First-principles data

According to HSE12s, V<sub>2</sub>Cu<sub>3</sub>Ir<sub>3</sub> (P-6m2) has a calculated band gap E<sub>g</sub> of 0.00 eV.
According to hybrid DFT (HSE06), Rb<sub>4</sub>Cd<sub>4</sub>O<sub>2</sub>SeS<sub>3</sub> (P1) has a calculated band gap E<sub>g</sub> of 2.63 eV.
According to DFT (r2SCAN), MgCd<sub>2</sub>Hg<sub>2</sub>Te<sub>5</sub> (Imm2) has a calculated band gap E<sub>g</sub> of 0.69 eV.
At the hybrid DFT (HSE06) level, a MgCu<sub>2</sub>Se<sub>2</sub>(11-20) slab (R-3m) (film 7.8 angstroms in thickness) shows a calculated band gap E<sub>g</sub> of 1.81 eV.
According to HISS, Al (Fm-3m) (sheared by +1.12% between the [001] and [110] axes) has a calculated band gap E<sub>g</sub> of 0.00 eV. Measurements on unstrained Al (Fm-3m) find a band gap of 0 eV (a metal, no gap).
At the HSEsol level, CaMn<sub>2</sub>P<sub>2</sub> (P-3m1) (remark: doubtful: it relaxed to a cell whose proportions differ from the given one's by over 8%) shows a calculated band gap E<sub>g</sub> of 0.00 eV.
According to DFT (r2SCAN), CuAuAl<sub>2</sub> (Pmm2) has a calculated band gap E<sub>g</sub> of 0.00 eV.
At the DFT (r2SCAN) level, Mn<sub>4</sub>Co<sub>2</sub>Bi (Cmcm) shows a calculated band gap E<sub>g</sub> of 0.00 eV.
At the DFT (r2SCAN) level, V<sub>5</sub>GeSi<sub>2</sub> (I4/mcm) shows a calculated band gap E<sub>g</sub> of 0.00 eV.
At the Hartree-Fock level, LiBiSi<sub>2</sub>O<sub>6</sub> (R3) shows a calculated band gap E<sub>g</sub> of 12.70 eV.
At the hybrid DFT (HSE06) level, RbLi2Sb (Pmmn) shows a calculated band gap E<sub>g</sub> of 1.41 eV.
At the EV93 level, C<sub>4</sub>H<sub>10</sub>N<sub>2</sub>O<sub>4</sub> (P2<sub>1</sub>2<sub>1</sub>2<sub>1</sub>) (-1.5% biaxial strain in (001), no Poisson relaxation) shows a calculated band gap E<sub>g</sub> of 4.84 eV. Experiment gives unstrained C4H10N2O4 (P212121) an optical gap of 5.1 eV (single crystal, UV-vis absorbance and diffuse reflectance edge).
At the hybrid DFT (HSE06) level, a Rb<sub>2</sub>SrSnTe<sub>4</sub>(1 0 0) slab (I-42m) (film 13.0 angstroms in thickness) shows a calculated band gap E<sub>g</sub> of 2.13 eV.
According to hybrid DFT (HSE06), FeNiPd (I4mm) has a calculated band gap E<sub>g</sub> of 0.00 eV.
At the hybrid DFT (HSE06) level, KV<sub>2</sub>SbO<sub>8</sub> (Pnma) shows a calculated band gap E<sub>g</sub> of 4.57 eV.
At the DFT (r2SCAN) level, Ca<sub>2</sub>ScRh<sub>5</sub>Si<sub>2</sub> (P4/mbm) shows a calculated band gap E<sub>g</sub> of 0.00 eV.
According to DFT (r2SCAN), VMoIrPt (Pmmm) has a calculated band gap E<sub>g</sub> of 0.00 eV.
At the hybrid DFT (HSE06) level, AlSCl7 (Pc) shows a calculated band gap E<sub>g</sub> of 4.07 eV.
At the r²SCAN+U level, double perovskite Sr<sub>2</sub>CoTeO<sub>6</sub> shows a calculated band gap E<sub>g</sub> of 2.49 eV.
According to HISS+SOC, Hf<sub>3</sub>N<sub>4</sub> (Pnma) has a calculated band gap E<sub>g</sub> of 2.41 eV. Measurements on Hf3N4 (cubic (c-Hf3N4), I-43d) find a band gap of 1.8 eV.
According to r²SCAN+rVV10, La<sub>2</sub>SnSe (I4<sub>1</sub>/amd) has a calculated band gap E<sub>g</sub> of 0.00 eV.
According to hybrid DFT (HSE06), RbVOF<sub>4</sub> (P2<sub>1</sub>/c) has a calculated band gap E<sub>g</sub> of 5.44 eV.
At the hybrid DFT (HSE06) level, KInF<sub>4</sub> (Pnma) shows a calculated band gap E<sub>g</sub> of 6.74 eV.
According to DFT (r2SCAN), a V<sub>4</sub>AlC<sub>2</sub>P(11-20) slab (P-6m2) (film 7.4 angstroms in thickness) has a calculated band gap E<sub>g</sub> of 0.00 eV.